- MgCl2O8 (P21/c, Z = 2, 296 K, diffraction): unit cell volume (measured) 282.1 Å³, or 12.82 Å³ per atom
- CaMg2Bi2 (Al2CaSi2 type, P-3m1, 5 atoms per cell, X-ray diffraction): unit cell volume (measured) 148.8 Å³, or 29.76 Å³ per atom
- Sr2FeMoO6 (double perovskite, Fm-3m, Z = 4): unit cell volume (measured) 490.8 Å³, or 12.27 Å³ per atom
- BePbF4 (Pnma, 24 atoms per cell, diffraction): unit cell volume (measured) 309.7 Å³, or 12.91 Å³ per atom
- PuNi5 (CaZn5 type, P6/mmm, 6 atoms per cell, Pu-rich, X-ray diffraction): unit cell volume (measured) 81.81 Å³, or 13.64 Å³ per atom
- S (P21/c, 28 atoms per cell, diffraction): unit cell volume (measured) 742 Å³, or 26.50 Å³ per atom
- Cu2SnHgSe4 (I-42m, 16 atoms per cell, diffraction): unit cell volume (measured) 387.9 Å³, or 24.25 Å³ per atom
- Pb3Zr5 (D8_8, P63/mcm, Z = 2): unit cell volume (measured) 369.4 Å³, or 23.09 Å³ per atom